Calculated properties

Formula  Space group  System  lab value  Theory  Remark  Volume [Å³/atom]
monoclinic Al4Pt3Ni3Co2  Pm, No. 6  -  -  EAM (force field)  doubtful: it relaxed to a cell whose proportions differ from the given one's by over 8%  13.5
rhombohedral Al5In2As4P3  R3m, No. 160  at p = 1 GPa  -  r2SCAN meta-GGA  -  23.0
KLiCrO4  I-4  +2% biaxial strain in the (001) plane  unstrained KLiCrO4 (Pna21): volume 15.01 Å³/atom (diffraction)  r2SCAN meta-GGA  -  17.6
tetragonal bismuth oxyselenide  I4/mmm, No. 139  -  volume 18.49 Å³/atom (diffraction)  PET-OMat-S (machine-learned potential)  -  19.1
AgMnZnAsTe4  I-4  -  -  BEEF-vdW  -  33.2
rhombohedral AgY3Ca3S8  R-3m, No. 166  -  -  r2SCAN meta-GGA  -  23.3
tetragonal AuPt2Ni  P4/mmm, No. 123  -  -  r2SCAN meta-GGA  -  14.8
Ta5Rh  C2/m  -  -  r²SCAN+rVV10  -  17.0
orthorhombic cesium tetrafluoroantimonate  Pbam, No. 55  -  volume 20.03 Å³/atom (diffraction)  r2SCAN meta-GGA  -  20.0
HgZn4Se3Te2  R3m  -  -  GGA-PBEsol  -  25.7
tetragonal CrCaSi  P4/nmm, No. 129  -  -  r2SCAN meta-GGA  -  20.7
rhombohedral BaTl2Se2  R-3m, No. 166  -  -  r2SCAN meta-GGA  -  34.9